| crystal | symmetry | system | functional | average DOS within approximately ±0.2 eV of the Fermi level [states/eV per atom] | spin polarization ratio near the Fermi energy [%] | maximum local spin moment [μ_B] | measured |
|---|---|---|---|---|---|---|---|
| CrPt3 | I4/mmm | on the lattice of CrAu3 | DFT-PBEsol | 1.573 | 49.70 | 2.861 | unstrained CrPt3 (Pm-3m): ordered moment 2.88 μB (for Cr, polarized neutron diffraction) |